Calculated properties

Cu3Mo2O8(OH)2 (P-1) by r2SCAN → calculated least direct gap 1.31 eV
YCo5 (P6/mmm), double counting: fixed, kelvin: 1200 by PBEsol+DMFT at 1200 K with a fixed double counting, paramagnetic → paramagnet's gap by DMFT 0.0 eV, mass enhancement by DMFT 2.0, electronic heat capacity coefficient γ by DMFT, per formula unit 79.9 mJ/(mol K²), paramagnet's largest lasting local moment along one axis by DMFT 1.0 μB, largest instantaneous local moment along one axis by DMFT 1.61 μB
TaP (I41md), Nb substituting for Ta, 1 in 18 by LDA → calculated gap between filled and empty levels 0.000 eV
cuprite (Cu2O), at 5 GPa by PBEsol → calculated smallest direct gap 0.638 eV [experiment: Cu2O (cuprite, Pn-3m) at ambient pressure: band gap 2.17 eV (single crystal, 1.2 K, optical absorption)]